HgPo (Fm-3m): theory against experiment

Lattice constant a. In the lab it is 6.25 Å (fcc). Calculations give 6.247 Å with r2SCAN.

Volume. Measurements give 30.52 Å³/atom (diffraction). Calculations give 29.98 Å³/atom with HISS, 29.2 Å³/atom with PBEsol, 28.44 Å³/atom with HSE06+D3, 30.44 Å³/atom with PET-MAD-S 1.6 (machine-learned potential), 30.22 Å³/atom with HSE06, 29.81 Å³/atom with r²SCAN+rVV10, 30.55 Å³/atom with r2SCAN and 29.48 Å³/atom with OFR2.

Density. In the lab it is 11.1 g/cm³ (halite type). Calculations give 11.96 g/cm³ with HSE06+D3, 11.62 g/cm³ with PBEsol, 11.25 g/cm³ with HSE06, 11.13 g/cm³ with r2SCAN and 11.41 g/cm³ with r²SCAN+rVV10.